Values from experiment

- C10H7F3O3 (P-1, Z = 2, 100 K, diffraction): unit cell volume (measured) 464.1 Å³
- CuH5C3SBrN3 (P21/c, 56 atoms per cell, 100 K, diffraction): unit cell volume (measured) 701.2 Å³
- Cs3Sb (Cu3Al type, Fm-3m, Z = 4, completely ordered cell): unit cell volume (measured) 758.6 Å³
- Ba7SiB3BrO13 (P63mc, 50 atoms per cell, 296 K, diffraction): unit cell volume (measured) 806.9 Å³
- CsAu (Pm-3m, Z = 1, X-ray diffraction): unit cell volume (measured) 77.47 Å³
- SrSi2 (α-ThSi2 type, I41/amd, 12 atoms per cell): unit cell volume (measured) 272.4 Å³
- AlP (zincblende (B3), F-43m, Z = 4): unit cell volume (measured) 160.1 Å³
- Ba2B10O17 (P-1, 58 atoms per cell, 296 K, diffraction): unit cell volume (measured) 617.1 Å³
- Ba2MgWO6 (Fm-3m, Z = 4, diffraction): unit cell volume (measured) 533.8 Å³
- LaPt2Ge2 (CeAl2Ga2 type, I4/mmm, 10 atoms per cell): unit cell volume (measured) 193.2 Å³
- CrB4 (Immm, 10 atoms per cell, 293 K, diffraction): unit cell volume (measured) 74.8 Å³
- CdEr2S4 (spinel, Fd-3m, 56 atoms per cell): unit cell volume (measured) 1368 Å³
- Cs4SnO4 (P21/c, 36 atoms per cell, diffraction): unit cell volume (measured) 931.5 Å³
- ReSi2 (MoSi2 type, I4/mmm, Z = 2, high-temperature phase): unit cell volume (measured) 75.13 Å³
- MoP2O7 (cubic, Pa-3, 40 atoms per cell): unit cell volume (measured) 501.3 Å³
- LiIn (NaTl type, Fd-3m, 16 atoms per cell, powder, 300 K, X-ray Guinier diffraction): unit cell volume (measured) 314 Å³
- C5H6O5N2 (P212121, Z = 4, 100 K, diffraction): unit cell volume (measured) 682.2 Å³
- H4BrN (P4/nmm, 12 atoms per cell, diffraction): unit cell volume (measured) 140.4 Å³
- MnS (γ, B4, P63mc, Z = 2): unit cell volume (measured) 89.2 Å³
- MgGaAu2 (P63/mmc, 8 atoms per cell, 297 K, diffraction): unit cell volume (measured) 143.3 Å³
- Co2Nb (C15, Fd-3m, Z = 8, 298 K): unit cell volume (measured) 310.7 Å³
- C7H11NOS (P-1, Z = 2, 292 K, diffraction): unit cell volume (measured) 377.6 Å³
- CaPtO3 (Cmcm, 20 atoms per cell): unit cell volume (measured) 227.9 Å³
- HoSe (Fm-3m, Z = 4, diffraction): unit cell volume (measured) 183.3 Å³
- C6H7O3NS (Pca21, Z = 4, 120 K, diffraction): unit cell volume (measured) 759.9 Å³
- KPrPdO3 (C2/m, 24 atoms per cell, 294 K, diffraction): unit cell volume (measured) 374.2 Å³
- Tm2S3 (α-corundum type, R-3c, hexagonal axes, Z = 6): unit cell volume (measured) 723.4 Å³
- Ni(OH)2 (CdI2 type (C6), P-3m1, Z = 1): unit cell volume (measured) 38.61 Å³
- Cs2TeCl6 (J1_1 (K2PtCl6 type), Fm-3m, Z = 4): unit cell volume (measured) 1141 Å³
- NdMn2Si2 (ThCr2Si2 type, I4/mmm, 10 atoms per cell, powder, X-ray diffraction): unit cell volume (measured) 169.9 Å³
- H6PdC4O4 (P21/m, Z = 2, 293 K, diffraction): unit cell volume (measured) 346.7 Å³
- Tm (α, P63/mmc, 2 atoms per cell, 298 K): unit cell volume (measured) 60.19 Å³